## Mg3N2 (P63/mmc)
SG4 results
computed E_g: 1.25 eV
measured: Mg3N2 (Ia-3): band gap = 2.8 eV

## Mg4Se3Br2 (Fdd2)
HSE06 hybrid DFT results
computed E_g: 3.20 eV